Simulation summary

With TASK, we obtain for SrTiN2 in P4/nmm a theoretical band gap of 1.51 eV. Experiment gives it a band gap of 1.63 eV (polycrystal, optical absorption edge).
Calculations on InMn2AgS4 in I-42m with HSE06 yield a theoretical band gap of 2.64 eV.
With r2SCAN+SOC, we obtain for CdCu2SiS4 in Ama2 a theoretical band gap of 0.00 eV. Experiment gives CdCu2SiS4 (Pmn21) a band gap of 2.52 eV (powder, UV/Vis/NIR diffuse reflectance).
Calculations on Sn3Bi2Se6 in R-3m with r2SCAN+rVV10 (remark: without spin-orbit coupling) yield a theoretical band gap of 0.30 eV.
With r2SCAN0, we obtain for C2INO in P-1 (at 8 GPa) a theoretical band gap of 2.55 eV.
With r2SCAN, we obtain for Al2V in Cmmm (in the unit cell of TiAl2) a theoretical band gap of 0.00 eV.
Calculations on ZrSc2CaO6 in R3 (pressurized to 2.5 GPa) with rev-vdW-DF2 yield a theoretical band gap of 4.41 eV.
With vdW-DF2, we obtain for Ga4BAs4Sb in R3m a theoretical band gap of 0.00 eV.